ordered CuTe0.5Se0.5 in R3m; r2SCAN; formation energy: -0.12 eV/atom
Ni2Mn3Y in Cmmm; r2SCAN; formation energy: -0.23 eV/atom
TiAg3F7 in R3m; r2SCAN+rVV10; formation energy: -2.33 eV/atom
Cd5PbS4Se2 in P3m1; r2SCAN; formation energy: -0.71 eV/atom
ottemannite Sn2S3 in Pnma; r2SCAN+rVV10; formation energy: -0.52 eV/atom [experimental value: formation enthalpy = -254 kJ/mol (at 298 K, by Knudsen effusion)]
InPdV4 in Cmmm; PBEsol; formation energy: -0.12 eV/atom
RbLiAuBr4 in Pmmm; LDA; formation energy: -1.26 eV/atom
La2SiC in P1; r2SCAN; formation energy: -0.55 eV/atom
GaCoHo in Pnma; r2SCAN; formation energy: -0.48 eV/atom
Zr2Hf2O in P4/mmm; r2SCAN; formation energy: -1.16 eV/atom
TiMn2Tl2Te6 in C2/m; r2SCAN+rVV10; formation energy: -0.50 eV/atom
LaOTeS2 in P4/nmm; r2SCAN; formation energy: -1.72 eV/atom
NiCuGe in Amm2; r2SCAN; formation energy: -0.01 eV/atom
SnIn3 in P6_3/mmc; revTPSS; formation energy: -0.02 eV/atom
Pt3Mg2Sb in R-3m; r2SCAN; formation energy: -0.59 eV/atom
GaMnTa in Imma; r2SCAN; formation energy: -0.26 eV/atom
Ru2Li6O7 in P-1; r2SCAN; formation energy: -1.76 eV/atom
In3P2Sb in P3m1; r2SCAN+rVV10+SOC; formation energy: -0.25 eV/atom
WBaO3 in Pm-3m; r2SCAN; formation energy: -2.57 eV/atom
K3RbIn2Sb2 in Pm; PBEsol; formation energy: -0.31 eV/atom
Bi2La4O9 in P1; r2SCAN; formation energy: -2.82 eV/atom
CuYMgP2 in P3m1; WC (remark: doubtful: it includes the strain energy of another functional's geometry); formation energy: -0.95 eV/atom
Tc2NiSr3O9 in P-3m1; r2SCAN+U; formation energy: -2.38 eV/atom
Au6PdMg in I4/mmm; LAK (remark: doubtful: it includes the strain energy of another functional's geometry); formation energy: -0.19 eV/atom